[r2SCAN] ScTiAl₂ (space group P4/mmm): Sc-3d N(EF) per eV per Sc atom = 0.63, Ti-3d N(EF) per eV per Ti atom = 0.69, Al-3p N(EF) per eV per Al atom = 0.22
[HSEsol] Cs16Ag7Nd8MgBr48 (space group Fm-3m): crystal density = 4.52 g/cc, energy above the convex hull of competing phases = 58 meV per atom
[r2SCAN+rVV10 with HSE06 band edges] rhombohedral AlF₃(10-14) with a tetragonal AlGaAs₂(100) [zincblende (110)] overlayer: barrier height for holes going from AlGaAs₂ to AlF₃ = 7.21 eV, barrier height for electrons going from AlF₃ to AlGaAs₂ = -1.79 eV
[r2SCAN] Pt2Cu5Au2 (space group C2/m): distance between the nearest platinum and copper atoms = 2.55 Å, distance between the nearest copper and gold atoms = 2.57 Å, minimum Cu–Cu interatomic distance = 2.60 Å
[r2SCAN with HSE06 band edges] Sr2MgMoO6 (space group I4/m), Mo on Mg's site (remark: further charges may be stable): charge-state transition level (3+/4+) referenced to the VBM = 3.00 eV, charge-state transition level (3+/4+) under the CBM = 0.55 eV, charge-state transition level (1+/3+) referenced to the VBM = 3.26 eV, charge-state transition level (1+/3+) under the CBM = 0.28 eV
[r2SCAN+rVV10] Co(0001)/Al-terminated LiAlO₂(101) (remark: this method failed a lab check: a work of adhesion's change between two substrates): work of interfacial separation per unit area = 1.61 J m-2, interfacial work of adhesion (bounded above by 2γ of the metal) = 1.61 J m-2, contact angle = 112 °
[r2SCAN] Be2PH (space group Pm): hole mass along an axis tilted 5° from [101] = 0.38 m_e, hole effective mass along b = 0.58 m_e, hole mass along an axis tilted 9° from [10−1] = 1.5 m_e
[r2SCAN] Au₄Zn₃ (space group R-3): unscreened Drude plasma energy = 7.64 eV, unscreened plasma energy (minimum over polarisation directions) = 7.35 eV, plasmonic quality factor −ε1/ε2 at 633 nm = 1.9, solar absorptance of an opaque sample = 18 %, visible light transmittance of a 10 nm film = 36 %, spectral extent of optical hyperbolicity = 0.00 eV
[r2SCAN] Rb2Li14Pb3O14 (space group Immm): distance between the nearest lithium and oxygen atoms = 1.89 Å, distance between the nearest lead and oxygen atoms = 2.14 Å, distance between the nearest rubidium and oxygen atoms = 3.09 Å
[r2SCAN] Zr₇Ir₂Te₂ (space group Imm2): E_form = -0.79 eV/atom
[r2SCAN shifted to the HSE06 gap] CuBr (space group P63/mmc): calculated onset energy in excess of the band gap Eg = 0.11 eV, lowest photon energy with direct absorption coefficient α_dir ≥ 10 μm⁻¹ = 3.96 eV, α_dir(589 nm) = 0.084 per μm, ideal solar cell efficiency η (thickness L = 0.5 μm, direct absorption) = 18.1 %
[HSE06] ScAl₇N₈ (space group Cm), C replacing N (C_N), site 4b at 0.03 0.26 0.18: zero-phonon line (ZPL) for electron capture at q = 0 = 2.92 eV, lattice relaxation energy for electron capture by the 0 charge state = 0.78 eV, mean phonon energy of the q → q − 1 electron-capture transition with q = 0 = 73 meV, lower limit of the Huang-Rhys parameter for electron capture at q = 0 = 10.8, classical ΔEb for nonradiative electron capture at charge 0 = 1.46 eV, peak emission energy Eem for electron capture at charge 0 (if radiative) = 2.14 eV
[r2SCAN] PdPt₂In₂ (space group C2/c): Pd-4d N(EF) per eV per Pd atom = 0.25, Pt-5d N(EF) per eV per Pt atom = 0.27, In-5s N(EF) per eV per In atom = 0.085, In-5p N(EF) per eV per In atom = 0.25
[SCAN] Heusler NbCo2Al (space group Fm-3m): D(E) averaged from about 0.4 eV below to about 0.4 eV above EF = 0.243 states/eV per atom, spin polarization P close to the Fermi level = 87.39 %, maximum site-projected spin moment = 1.175 Bohr magnetons; vs measured: ordered moment 0.67 μB (for Co)
[r2SCAN+rVV10] Hf₄GeC₂ (space group Cmcm), (130)-oriented surface: vacuum work function = 3.98 eV
[r2SCAN] MnPdPtO6 (space group P-31c): E_form = -0.90 eV/atom